crystal & symmetry & system & functional & remark & result & experimental value \\
\hline
Ca2PbSnCl8 & P2/m & - & r²SCAN+rVV10 & - & mean electron effective mass 0.75 m_e & - \\
CaMg5Cl12 & C2/m & - & r²SCAN + SOC & - & valence spin splitting 0.00 meV; valence spin splitting coefficient α 0.00 eV Å; conduction spin splitting 0.00 meV; conduction spin splitting coefficient α 0.00 eV Å & - \\
Mg6S5Se & C2/m, monoclinic & - & r²SCAN & - & distance to the next valence band 0.00 eV & - \\
La3S3Se2TeTl3 & Cm, monoclinic & shear strain of +3.6% between the [100] and [010] directions & r²SCAN & - & static dielectric constant 21 & - \\
MnO12S3Ti & R3c, rhombohedral & - & r²SCAN+U & - & electrons per atom (filled shells, O 2p) 4.9; band centre from the valence band top (filled shells, O 2p) -4.04 eV & - \\
O9Pb3Ti2Zr & Cm, monoclinic & niobium replacing titanium, 2a site at (0.31, 0, 0.82) & HSE & further charges may be stable & transition level above valence band (+1/0) 3.05 eV; transition level below conduction band (+1/0) 0.33 eV & - \\
YWN3 & C2/c & W vacancy, in the growth that favours it most & r²SCAN with HSE06 band edges & further charges may be stable & formation energy with Fermi level in mid gap 5.75 eV & - \\
CdN2Si & Pna2_1, orthorhombic & - & r²SCAN & - & theoretical least direct gap 2.51 eV & - \\
a-Ge–Sb–Se (9 at.% Ge, 39 at.% Sb and 52 at.% Se) & - & - & r²SCAN with HSE06's shift & a learned potential made the glass; this method failed a lab check: Tauc gap, between like materials & theoretical Tauc gap 1.006 eV & - \\
WxMo1−xS2 (x = 0.881) & P6_3/mmc, hexagonal & randomly mixed alloy & HSE & - & theoretical band gap with spin-orbit coupling 1.52 eV; least direct gap at the points calculated 2.31 eV; theoretical gap bowing 0.04 eV & - \\
BiFe4O9Sb & Pmc2_1, orthorhombic & - & r²SCAN+U & - & largest atomic moment 3.95 μB; magnetisation 0.00 T; lead of parallel spins over the best other order -193.5 meV per magnetic atom & - \\
P2PdRb2 & Cmcm, orthorhombic & calculated at 300 K & r²SCAN+rVV10 & - & lattice thermal conductivity 1.2 W/(m K); isotopically pure lattice thermal conductivity 1.2 W/(m K); lattice thermal conductivity in 100 nm grains 0.96 W/(m K); lattice thermal diffusivity 0.84 mm²/s; isochoric heat capacity 1.38 MJ/(m³ K); heat capacity weighted anharmonic linewidth percent of frequency 2.5 & - \\
ordered Zn3In0.25Ga1.75 & R-3m, rhombohedral & - & r²SCAN & - & volume 17 Å³/atom & - \\
Al4CuIrNi2 & Pmm2, orthorhombic & - & GGA-PBEsol & - & formation energy -0.6 eV/atom & - \\
Ca4Ti3O10 & I4/mmm & at 5 GPa & HSE & - & theoretical band gap 3.4 eV & - \\
AgPSr & P6_3/mmc, hexagonal & - & r²SCAN + SOC & The undoped crystal's own electrons and holes change the coefficient by 10 μV/K or more up to 10¹⁸ per cm³ at 600 K and up to 10¹⁹ at 900 K, and the second set's often at heavier doping and lower temperature too. Those values hang on the gap, and on giving electrons and holes the same relaxation time. r2SCAN usually makes a gap too narrow. HSE06 gives these bands a gap of 0.89 eV & undoped Seebeck coefficient (a, 300 K) 467 μV/K; undoped Seebeck coefficient (a, 600 K) 266 μV/K; undoped Seebeck coefficient (a, 900 K) 185 μV/K & - \\
InO3Sb & R3m, rhombohedral & pressurized to 3 GPa & SevenNet-0 (machine-learned potential) & - & volume 16 Å³/atom & - \\
CrSbTe3 & Pnma & - & r²SCAN+rVV10 & - & net magnetic moment 0.0 μB/atom & - \\
C4OsSc3 & Immm, orthorhombic & - & r²SCAN & - & plasma frequency 3.55 eV; rms Fermi velocity 4.47 ×10⁵ m/s; resistivity times mean free path 18.3 ×10⁻¹⁶ Ω m²; lowest plasma frequency 1.93 eV; highest plasma frequency 5.11 eV; resistivity times mean free path along best axis 8.92 ×10⁻¹⁶ Ω m² & - \\
Al2Ir3Mn & P-3m1, trigonal & mercury replacing aluminum, on 1 of 12 sublattice sites & r²SCAN & doubtful & net spin moment of the cell 25.27 μB & - \\
CrGa2Ru3 & P4/mmm, tetragonal & - & r²SCAN & - & bulk modulus 228 GPa & - \\
Rh3Y2Zn & R-3m, rhombohedral & - & GGA-PBEsol & - & lowest optical phonon at the zone centre (negative if imaginary) 66.11 cm⁻¹; resistivity from phonons at 300 K (in the basal plane) 35.30 μΩ cm; resistivity from phonons at 300 K (along c) 24.23 μΩ cm; electron-phonon coupling constant λ 0.502; electrons' mean free path at 300 K 4.923 nm & - \\
CoMnO4 & Pmc2_1, orthorhombic & - & r²SCAN+U+rVV10 & - & electron mass within layers 1.2 m_e; electron density of states mass 1.2 m_e; effective density of conduction states at 300 K 3.3e+19 per cm³; distance to the next conduction band of its spin 0.13 eV; distance to the conduction bottom of the other spin 0.15 eV; hole mass 3.9 m_e & - \\
CuNdOTe & P4/nmm, tetragonal & - & HSE & 4f levels left out & theoretical band gap 2.3 eV & band gap 2.26 eV (293 K, optical absorption edge) \\